{"formula": "ZnSe", "xc": "PET-OMat-S (machine-learned potential)", "volume [Å³/atom]": 23.6, "experiment": "volume 22.76 Å³/atom (diffraction)"}
{"formula": "GeSi₂", "sg": "Imma, #74", "case": "at 4 GPa", "xc": "DFT-LDA", "volume [Å³/atom]": 19.7}
{"formula": "LuZr₃", "sg": "P6̄m2, #187", "xc": "r²SCAN", "volume [Å³/atom]": 24.6}
{"formula": "BaFeO₄", "sg": "Pnma, #62", "xc": "r2SCAN+rVV10", "volume [Å³/atom]": 14.8, "experiment": "volume 15.08 Å³/atom (diffraction)"}
{"formula": "SrAg2SeTe", "sg": "P3m1", "xc": "r²SCAN", "volume [Å³/atom]": 27.2}
{"formula": "MoCo₅", "sg": "Cmmm, #65", "case": "ε_biax = +1.5% in the (100) plane", "xc": "GGA-PBEsol", "volume [Å³/atom]": 11.0}
{"formula": "Rb3Bi2PaO9", "sg": "P-3m1", "xc": "r²SCAN", "volume [Å³/atom]": 15.6}
{"formula": "Y2ScIrIn3Sn2", "sg": "Amm2", "xc": "r²SCAN", "volume [Å³/atom]": 23.5}
{"formula": "BiSbS", "sg": "P3̄m1, #164", "xc": "r2SCAN+rVV10", "volume [Å³/atom]": 28.6}
{"formula": "Fe₄As₄Sb₃P", "sg": "Cm, #8", "xc": "r²SCAN", "volume [Å³/atom]": 16.5}
{"formula": "ThSi2-type YSi2", "sg": "I41/amd", "xc": "HISS", "volume [Å³/atom]": 18.9, "experiment": "YSi2 (P6/mmm): volume 17.53 Å³/atom (diffraction)"}
{"formula": "Ca3GeO", "sg": "Imma", "case": "+0.75% biaxial strain in the (001) plane", "xc": "GGA-PBEsol", "volume [Å³/atom]": 20.6, "experiment": "unstrained Ca3GeO (Pm-3m): volume 21.14 Å³/atom (diffraction)"}